r²SCAN run on AlSiP (P3m1) (remark: signs depend on the cell's orientation) finished: r33 = 0.95 pm/V, r13 = -0.33 pm/V, r51 = -0.27 pm/V, r22 = -0.26 pm/V
r²SCAN run on In2Zn2O5 (P6_3/mmc) finished: DOS effective mass md* of the conduction band = 0.19 m0, conduction band effective density of states Nc at 300 K = 2.2e+18 cm⁻³, CB1–CB2 separation = 0.55 eV, effective mass of a hole (m*h) = 3.0 m0, effective hole mass for density of states calculations = 5.3 m0, valence-band effective DOS at 300 K = 3.1e+20 cm⁻³
r²SCAN run on c-boron monoarsenide, uniaxial ε_[110] = +1.6%, ε⊥ = 0 finished: wavenumber of the lowest-lying optical phonon at the Brillouin zone centre (negative if imaginary) = 678.8 cm⁻¹
r²SCAN run on In5Fe (I4/mcm) finished: average DOS within approximately ±0.4 eV of the Fermi level = 0.494 states/eV per atom, spin polarization near EF = -37.88 %, VRH shear modulus G = 22.04 GPa, Hill-averaged Young's modulus = 57.58 GPa, elastic tensor component C11 = 75.16 GPa, elastic tensor component C12 = 32.70 GPa
G0W0 with spin-orbit coupling run on magnesium metagermanate ilmenite finished: calculated energy band gap = 7.1 eV; vs expt.: MgGeO3 (Pbca): optical gap = 5.68 eV (polycrystal, 295 K, diffuse reflectance)
r²SCAN run on BeZn3Se4 (I-42m) (remark: without LO-TO splitting) finished: highest optical phonon frequency at Γ = 467 cm⁻¹
r²SCAN+rVV10 run on SnLa4SbN (Cmcm) finished: plasma energy ħω_p = 2.16 eV, RMS Fermi velocity = 3.49 ×10⁵ m/s, resistivity–mean free path product (ρλ) = 38.4 ×10⁻¹⁶ Ω m², ħω_p,min = 1.44 eV, plasma frequency along the direction where it is highest = 2.56 eV, resistivity × MFP along the best axis = 27.1 ×10⁻¹⁶ Ω m²
r²SCAN+rVV10 run on Sn3Sb8 (R-3m) finished: plasma energy ħω_p = 3.00 eV, RMS Fermi velocity = 7.03 ×10⁵ m/s, resistivity–mean free path product (ρλ) = 42.8 ×10⁻¹⁶ Ω m², ħω_p,min = 2.42 eV, plasma frequency along the direction where it is highest = 3.25 eV, resistivity × MFP along the best axis = 37.5 ×10⁻¹⁶ Ω m²
r²SCAN+rVV10 shifted to the HSE06 gap run on Nb3Bi5O15 (Pnc2) finished: calculated optical absorption onset relative to Eg = 1.43 eV, absorption threshold for vertical transitions at α = 10 μm⁻¹ = 4.74 eV, direct optical absorption coefficient α at λ = 589 nm = 0.00 per μm, theoretical maximum power conversion efficiency of a 0.5 μm thick solar cell from direct absorption = 0.9 %
HSE06 run on PbBaCl4 (P4/mmm) finished: calculated energy band gap = 4.2 eV
r²SCAN run on Sc3PbB (Pm-3m) finished: Sc 3d PDOS at EF (states/eV/Sc atom) = 0.29, Pb 6s PDOS at EF (states/eV/Pb atom) = 0.001, Pb 6p PDOS at EF (states/eV/Pb atom) = 0.019, B 2p PDOS at EF (states/eV/B atom) = 0.17
HSE06 with spin–orbit coupling run on Sr2NBr (R-3m), electrons finished: Seebeck coefficient (1e+18 cm⁻³ doping, 900 K) = -665 μV/K, Seebeck coefficient (1e+19 cm⁻³ doping, 900 K) = -468 μV/K, Seebeck coefficient (1e+20 cm⁻³ doping, 900 K) = -275 μV/K, Seebeck coefficient (1e+21 cm⁻³ doping, 900 K) = -111 μV/K
r²SCAN with HSE06 band edges run on K2Cd(SeO3)2 (R-3m), Cd on K's site, in the growth that favours it most finished: formation energy in the +1 charge state with the Fermi level at the valence band maximum = -0.85 eV, formation energy in the 0 charge state with the Fermi level at the valence band maximum = 2.29 eV, formation energy in the -1 charge state with the Fermi level at the valence band maximum = 5.81 eV, formation energy in the -2 charge state with the Fermi level at the valence band maximum = 10.93 eV, formation energy in the -3 charge state with the Fermi level at the valence band maximum = 15.69 eV
r²SCAN run on anhydrous thallium alum (P-3m1) finished: volume = 14 A^3/atom
r²SCAN run on K3PaO4 (Cmmm) finished: c-axis electron effective mass = 3.0 m0, electron effective mass along b = 16 m0, electron mass parallel to the a-axis = 29 m0
HSE06 run on CuNaF2 (R-3m) finished: calculated direct band gap = 4.96 eV, calculated band gap including spin-orbit coupling = 3.58 eV
r²SCAN run on AgCs4I3 (Im-3m), (111)-oriented surface finished: surface energy σ = 0.2 J m⁻²
HSE06 run on Al7BN8 (Cm), V on Al's site, site 4b at 0.34 0.24 0.17 finished: spectral width of the emission at T = 300 K (e⁻ capture, initial q = +1) = 0.69 eV
r²SCAN+D4 run on C3H5N3O8 (Cmc2_1) (remark: doubtful) finished: orientationally averaged effective hole mass (harmonic average) = 6.253 m0
r²SCAN run on BiNiZr2 (P2_1/m) finished: magnetic moment per atom = 0.0 μB/atom
r²SCAN run on Ba2CuP2O8 (C2/m), (20-1)-oriented surface, terminated by Ba over O finished: surface energy σ = 0.6 J m⁻²
r²SCAN run on Zn4CuRh5 (P4/mmm) finished: interband contribution to ε2 at 3 eV = 12, interband contribution to ε2 at 5 eV = 4.7
r²SCAN+U run on Mn2SmO5 (Pbam) finished: ⟨V_Bader⟩(Sm) = 14.6 Å3, ⟨V_Bader⟩(Mn) = 7.8 Å3, ⟨V_Bader⟩(O) = 12.1 Å3
r²SCAN+rVV10 run on orthorhombic Sr2GeSe4(100)/cubic Si(110) finished: work of separation = 0.839 J m⁻², minimum distance across the interface d_min = 2.34 angstrom, interface dipole barrier = -1.83 eV
r²SCAN+rVV10 run on GaN5O14 (I-4) finished: electric field gradient (EFG) Vzz at gallium nuclei = -0.19 ×10²¹ V/m², EFG asymmetry parameter η at the Ga site = 0.00, magnitude of e²qQ/h at the Ga site = 0.786 MHz, max. NQR freq. (Ga) = 0.393 MHz
r²SCAN run on Y5TiP6 (C2/m) finished: plasma energy ħω_p = 2.94 eV, RMS Fermi velocity = 5.79 ×10⁵ m/s, resistivity–mean free path product (ρλ) = 33.6 ×10⁻¹⁶ Ω m², ħω_p,min = 2.78 eV, plasma frequency along the direction where it is highest = 3.16 eV, resistivity × MFP along the best axis = 29.8 ×10⁻¹⁶ Ω m²
r²SCAN run on CuPt2Co (R-3m) finished: spectral reflectance R(λ) at 450 nm = 61 %, spectral reflectance R(λ) at 550 nm = 65 %, spectral reflectance R(λ) at 633 nm = 68 %, spectral reflectance R(λ) at 650 nm = 69 %
r²SCAN+rVV10 run on Pb3SnTe4 (P4/mmm) finished: volume = 34 A^3/atom
r²SCANh run on InAlTe3 (Cc) finished: magnetic moment per atom = 0.0 μB/atom
r²SCAN run on Pt2Pd2La3Ge4 (Immm) finished: ρλ product along the least favorable axis = 28.4 ×10⁻¹⁶ Ω m²
r²SCAN run on TiCoSn (F-43m) finished: spin magnetic moment μS on the titanium atom = 0.26 μ_B, spin magnetic moment μS on the cobalt atom = 1.16 μ_B
r²SCAN+U+rVV10 run on NiOF3 (P-1) finished: modulus of rigidity = 14.5 GPa, Young's modulus of elasticity = 37.2 GPa, Poisson coefficient = 0.29, ρ = 3.72 g/cm3, bulk modulus B = 22.9 GPa, universal elastic anisotropy (AU) = 6.4